Computed values

Formula; Symmetry; Case; Functional; Remark; Result; experimental value
Ag3GeCl2F6; C2/m; -; r²SCAN; -; "μ_0M_s 0.056 T; spin polarization at the Fermi level -60 %"; -
Ir1 Nb5 Ta2; I4/mmm; -; r²SCAN; -; "shear modulus 79 GPa; E-modulus 212 GPa"; -
As1 Au1 Te1; Pca21; -; r2SCAN+SOC; The undoped crystal's own electrons and holes change the coefficient by 10 μV/K or more up to 10¹⁸ per cm³ at 600 K and up to 10¹⁹ at 900 K, and the second set's often at heavier doping and lower temperature too. Those values, of which some even have their sign reversed, hang on the gap, and on giving electrons and holes the same relaxation time. r2SCAN usually makes a gap too narrow. HSE06 gives these bands a gap of 0.72 eV; "intrinsic Seebeck coefficient along the c axis at 300 K -381 μV K⁻¹; intrinsic Seebeck coefficient along the c axis at 600 K -184 μV K⁻¹; intrinsic Seebeck coefficient along the c axis at 900 K -112 μV K⁻¹"; -
Ca2 La1 Pt1; Pnma; -; r²SCAN; -; total spin magnetization with SOC 0.39 μB per formula unit; -
Ca1 N2 O2 Y3; C2/m; -; r²SCAN; -; "minimum plasma energy over polarizations 4.03 eV; ratio of the second-largest to the largest principal plasma energy 0.93; integrated solar absorptance A_sol of an optically flat surface 47 %; luminous transmittance in daylight (10 nm film) 96 %; plasmonic figure of merit −ε′/ε″ at 633 nm 0.65; 633 nm reflectivity 36 %"; -
zinc-blende BP; -; [110], [001] shear strain component = +3%; mBEEF; -; calculated energy band gap 1.4 eV; unstrained BP (F-43m): band gap 2.0 eV (300 K)
Fe3 Mn1 O16 P4; Pc; -; r2SCAN+U; -; "hole eff. mass (3° from a) 6.8 mₑ; hole mass 3° off the ab-plane normal 29 mₑ"; -
In1 Mg2 Zn2; Cmmm; -; r²SCAN; -; "ε2 at 0.5 eV excluding the intraband (Drude) term 84; ε2 at 0.75 eV excluding the intraband (Drude) term 45; ε2 at 1 eV excluding the intraband (Drude) term 39; ε2 at 1.25 eV excluding the intraband (Drude) term 30; ε2 at 1.5 eV excluding the intraband (Drude) term 21; ε2 at 2 eV excluding the intraband (Drude) term 26"; -
As1 Hg1 S3 Tl1(001) slab; Cmce; Tl termination above AsS2, from the bulk band edges; r2SCAN+rVV10; -; surface electron affinity 3.3 eV; -
Co1 N1 Ni2 Zn1; P4/mmm; -; r²SCAN; -; D(EF) 0.35 per eV per atom; -
Mn1 Rb1 Sb1; P4/nmm; T = 300 K; r2SCAN+rVV10; -; "median velocity of phonons carrying heat along the worst-conducting direction 0.80 km s⁻¹; κ-weighted median phonon lifetime for transport along the least conductive direction 18 ps"; -
Fe2 Zn1; Cmcm; -; r²SCAN; -; mean atomic volume 12 A^3/atom; -
B1 N1; F-43m; C_B–C_B complex; HSE; "some electrons of C_B–C_B(-4) may be the host's own; C_B–C_B(-4) may not be converged"; "trap level Et − Ev (-4/0) 5.55 eV; trap depth Ec − Et (-4/0) 0.24 eV"; -
Ge2 Mo1 Si2 Ti1; F222; -; r²SCAN; -; Debye temperature derived from elastic moduli 555.1 K; -
Cs2ZrI5Br; I4mm; -; r2SCAN+rVV10; -; "E above hull 5 meV/atom; atomisation energy per atom 3.35 eV per atom; ρ 4.69 g cm⁻³; SOC-corrected formation energy -1.530 eV per atom"; -
Au3 Ba2 Sn6; P-62m; -; r²SCAN; -; "per-atom electron population of the occupied Ba(5p) states 6.0; normalized first moment of the occupied Ba 5p projected density of states about EF -14.10 eV; per-atom electron population of the occupied Au(5d) states 9.6; normalized first moment of the occupied Au 5d projected density of states about EF -5.21 eV; per-atom electron population of the occupied Sn(5s) states 1.6; normalized first moment of the occupied Sn 5s projected density of states about EF -7.32 eV"; -
olivine-type Mg2GeS4; -; Li_Mg center, 4c position, (x, y, z) = (0.23, 0.25, 0.5), growth chemical potentials minimizing the defect's E_form; r2SCAN with HSE06 band edges; further charges may be stable; "defect formation energy ΔHD,q (q = +1, EF = EV) 0.47 eV; defect formation energy ΔHD,q (q = -1, EF = EV) 1.90 eV"; -
C20H15OPS2; P-1; -; r2SCAN+rVV10; -; calculated energy band gap 2.3 eV; -
As2 Be1 In2 P2 Sn1; C2; -; PET-OMat-S (machine-learned potential); -; softest optical mode frequency at q = 0 (negative if unstable) 68.86 cm⁻¹; -
Ag2 Cl6 Sn1; R-3; -; HSE; -; calculated energy band gap 3.2 eV; -
Gd1 I1 In1; P-3m1; -; r2SCAN+rVV10; -; "E above hull 33 meV/atom; atomisation energy per atom 3.82 eV per atom; ρ 6.63 g cm⁻³; SOC-corrected formation energy -1.023 eV per atom"; -
C3 Ca3 Se1; P-6m2; T = 300 K; r²SCAN; -; "lattice thermal conductivity 2.0 W/m·K; lattice contribution to thermal conductivity in the isotopically pure limit 2.1 W/m·K; lattice thermal conductivity including grain-boundary scattering (100 nm grains) 1.8 W/m·K; lattice thermal diffusivity αL 1.2 mm²/s; constant-volume volumetric heat capacity ρc_v 1.73 MJ/(m³ K); heat-capacity-weighted phonon–phonon linewidth in per cent of frequency 5.7"; -
C8H17NO8; P-1; -; r2SCAN+rVV10; -; mean atomic volume 8 A^3/atom; -
K2 O6 Sn1 Ti1; P4mm; Mn_Ti center, 1 out of 4; GGA-PBEsol; doubtful: the cell isn't fully relaxed; "DOS within ~0.4 eV of EF 0.614 states/eV per atom; degree of spin polarisation around EF -21.80 %; net spin magnetisation per cell 1.39 μ_B; maximum site-projected spin moment 0.195 μ_B"; -
Ru2TaSi; I4/mmm; -; r²SCAN; -; "Ru 4d PDOS at EF (states/eV/Ru atom) 0.42; Ta 5d PDOS at EF (states/eV/Ta atom) 0.38; Si 3p PDOS at EF (states/eV/Si atom) 0.14"; -
Ca1 O5 Pd1 V1; P-1; -; r²SCAN; -; "first moment of the normalized calcium partial phonon density of states 185 cm⁻¹; first moment of the normalized palladium partial phonon density of states 203 cm⁻¹; first moment of the normalized vanadium partial phonon density of states 410 cm⁻¹; first moment of the normalized oxygen partial phonon density of states 424 cm⁻¹"; -
Cd1 P2 Rb2 S6; P21/c; -; r2SCAN+rVV10; -; "electric field gradient Vzz at P -0.88 ×10²¹ V/m²; P-site field-gradient asymmetry parameter 0.14"; -
Na1 O8 Sb2 Ta1; Cmmm; -; r²SCAN; -; heat of formation -2.0 eV per atom; -
Ag2BaS2 (0001) deposited on yttrium tantalate (001), fit 2; -; -; r2SCAN+rVV10; -; "work of separation 0.514 J/m2; shortest distance across the interface 2.36 Å; interfacial dipole 0.246 eV"; -
ZrFeGa; Imma; -; r2SCAN+SOC; -; "orbital moment per Fe atom (M ∥ a) 0.067 μ_B; m_orb(Fe) for M ∥ b 0.054 μ_B"; -
Au1 Co1 F5; C2/c; -; r2SCAN+U; -; "average Co Bader charge 1.62 e; average Au Bader charge 1.55 e; average F Bader charge -0.64 e"; -
Mg1 O5 Te2; Pbcn; hole transport; r2SCAN+SOC; -; "Seebeck coefficient (1e+18 cm⁻³ doping, 300 K) 468 μV K⁻¹; Seebeck coefficient (1e+19 cm⁻³ doping, 300 K) 274 μV K⁻¹; Seebeck coefficient (1e+20 cm⁻³ doping, 300 K) 106 μV K⁻¹; Seebeck coefficient (1e+21 cm⁻³ doping, 300 K) 25 μV K⁻¹"; -